DFT results

Ba₂Mg₄GaSi₃ (P-4m2) was studied in r²SCAN, where its mass per unit volume equals 3.55 g/cc.

Pt₅CuAl₄ (P4/mmm) was studied in PBEsol, where its ΔH_f equals -0.85 eV/atom.

Within SevenNet-l3i5 (machine-learned potential), a neutral O vacancy (next to 4 Ca and 1 Pt) in Ca₂PtO₄ (Pbam) (supercell size: 28 atoms, reference: pure elements) is found to have a defect formation enthalpy ΔH_f of 3.31 eV.

Ta2CrRu (Fm-3m) was studied in LDA, where its computed electronic band gap equals 0.00 eV.

Within rVV10, Ga₂TeSe (C2/m) is found to have a ΔH_f of -0.43 eV/atom.

The (103) surface of LaNi2SnSb (P4/nmm) (no spin) was studied in r²SCAN, where its surface energy equals 1.08 J m-2.

Sr₂NiRuIn₄ (Amm2) was studied in r²SCAN, where its Ni 3d electron count per atom (filled states) equals 9.0, its centroid of the occupied Ni 3d PDOS (E_F = 0) equals -1.42 eV, its Ru 4d electron count per atom (filled states) equals 7.7, its centroid of the occupied Ru 4d PDOS (E_F = 0) equals -1.44 eV, its In 5s electron count per atom (filled states) equals 1.3 and its centroid of the occupied In 5s PDOS (E_F = 0) equals -5.60 eV.

Sc₂Ir₅SnSi₂ (P4/mbm) was studied in r²SCAN, where its K_0 equals 216 GPa.

a film of PdSi(101) on MgGeAs₂(001) was studied in r2SCAN+rVV10 (remark: this method failed a lab check: work of separation), where its W_sep equals 1.59 J m-2.

Within r²SCAN, Ti4NiBi2 (I4/mcm) is found to have a modulus of rigidity of 53 GPa.

YPt₃O₆ (Cmmm) was studied in r²SCAN, where its V/N equals 12.3 Å3/atom.

In experiments on Cu4O3 (I41/amd), the ordered moment is 0.46 μB (single crystal, for Cu, single-crystal neutron diffraction). Within r2SCAN+D3(BJ)-ATM, paramelaconite (Cu₄O₃) is found to have a density of states within about 0.4 eV of the Fermi energy of 0.164 states/eV per atom, a spin polarisation of the electronic states near the Fermi level of -9.09 % and a highest spin moment of any atom of 0.628 μ_B.

MnNiZnGa (F-43m) was studied in r²SCAN, where its g(E_F) equals 0.39 per eV per atom.

Within r2SCAN+rVV10, NaPbErCl6 (P-31c) (remark: 4f levels left out) is found to have an E_hull of 21 meV/atom, a mass per unit volume of 4.05 g/cc and a spin-orbit-corrected formation energy per atom of -2.114 eV/atom.

K₂AgPuCl₈ (P2/m) was studied in r2SCAN+rVV10, where its E_hull equals 85 meV/atom, its crystal binding energy relative to isolated atoms equals 3.37 eV/atom, its mass per unit volume equals 3.30 g/cc and its spin-orbit-corrected formation energy per atom equals -1.759 eV/atom.

Al₂₁.₄Si₁₇.₅O₄₉.₅N₁₁.₆ glass was studied in r²SCAN (remark: a learned potential made the glass), where its ΔE_f equals -2.610 eV/atom.

Within r2SCAN+rVV10, Li₇MgCu₄Ge₃Si (P-43m) is found to have a K_0 of 73 GPa.

KNa₂NpO₅ (Immm) was studied in r²SCAN, where its average net Bader charge per K atom equals 0.87 e, its average net Bader charge per Na atom equals 0.89 e, its average net Bader charge per Np atom equals 2.88 e and its average net Bader charge per O atom equals -1.11 e.

Within r2SCAN+rVV10 with HSE06 band edges, interstitial Li in 1T-HfSe2 (P-3m1) (in the growth that favours it most) is found to have a formation energy (E_F = E_g/2) of -0.46 eV.

The (010) surface plane of InGa₄As₄Sb (Cm) (8.2 Å thick layer) was studied in HSE06, where its computed E_g (direct) equals 1.721 eV.

Within r²SCAN, the (001) surface plane of SrMgPdSn₂ (P4/nmm) (a half layer of Sr termination above Pd) is found to have a workfunction of 2.61 eV.

Ti₃O (P312) was studied in r²SCAN, where its pressure derivative of the highest mode frequency equals 5.1 cm-1/GPa, its mode Grüneisen parameter of the highest-frequency phonon equals 1.72, its minimum Grüneisen coefficient of vibrational modes with wavenumbers of at least 50 cm-1 equals 0.5 and its volumetric elastic modulus equals 166 GPa.

In the lab, ZrW2O8 (P213) shows a density of 5.0345 g/cm³ (cubic, ordered, 0.3 K). Within r²SCAN, ZrW2O8 (P213) is found to have an E_hull of 47 meV/atom, a crystal binding energy relative to isolated atoms of 6.69 eV/atom, a mass per unit volume of 4.99 g/cc and a spin-orbit-corrected formation energy per atom of -2.646 eV/atom.

Within r²SCAN, ScNi4In (F-43m) is found to have an intrinsic resistivity at 300 K of 23.5 μΩ-cm.